rock salt strontia (space group #225), biaxially strained by -1.6% in the (001) plane; HSE06; theoretical direct band gap 4.793 eV [expt.: unstrained SrO (NaCl structure, Fm-3m): smallest direct gap 5.79 eV (2 K, at X)]
Pb3Cd3SSe5 (space group P3m1); HSE06; theoretical direct band gap 1.950 eV
BaIn2Te4 (space group I422); HSE06; theoretical direct band gap 1.982 eV; hole effective mass (harmonic mean over directions) 0.323 mₑ
HgZn6Te7 (space group R3m); HSE06; theoretical direct band gap 1.384 eV
ScGe2GaSeS4 (space group #8), in the ScGe2SbSeS4 lattice; GW (G₀W₀@r2SCAN); theoretical direct band gap 1.508 eV
Ge2Sb2Te3S2 (space group #8), in the Sn2Sb2Te3S2 lattice; HSE06; theoretical direct band gap 0.236 eV
SnGa2Te (space group #122); HISS+SOC; theoretical direct band gap 0.688 eV
C18H14N2S4 (space group #14), biaxially strained by -0.5% in the (100) plane; HSE06+D3(BJ); theoretical direct band gap 3.155 eV; E(ε) − E(0) 0.019 meV atom⁻¹; ⟨σ∥⟩ (tension positive) -0.113 GPa
ordered SnZnS1.5Se0.5 (space group #156); HSE06; theoretical direct band gap 1.496 eV
2H-silicon carbide, -1.2% strain applied along the [1-100] axis; rSCAN; theoretical direct band gap 4.506 eV [expt.: unstrained SiC (3C, F-43m): smallest direct gap 6.0 eV (298 K)]
orthorhombic magnesium silicon nitride (space group #33), +1.2% strain applied along the [100] axis; M05; theoretical direct band gap 7.284 eV [expt.: MgSiN2 (Pna21): smallest direct gap 6.35 eV (film, optical transmittance)]
ordered Ga0.75Al0.25N (space group #156), biaxially strained by +2.4% in the (0001) plane; r2SCAN; theoretical direct band gap 2.509 eV [expt.: Ga0.75Al0.25N (alloy, P63mc): band gap 3.95 eV (film, 106 nm, 300 K, spectroscopic ellipsometry)]
KSbI4 (space group #12), (100)-plane biaxial strain: +1.5%, cell clamped out of plane; LDA; theoretical direct band gap 1.494 eV
PtSn2S3Se3 (space group #8), (001)-plane biaxial strain: +2%, cell clamped out of plane; DD-r2SCANH; theoretical direct band gap 1.884 eV
MgZn3STe3 (space group Amm2), +2% uniaxial strain along [100]; GW (G₀W₀@PBE); theoretical direct band gap 1.333 eV
CdCu2GeSSe3 (space group #8); PBEsol+U; theoretical direct band gap 0.395 eV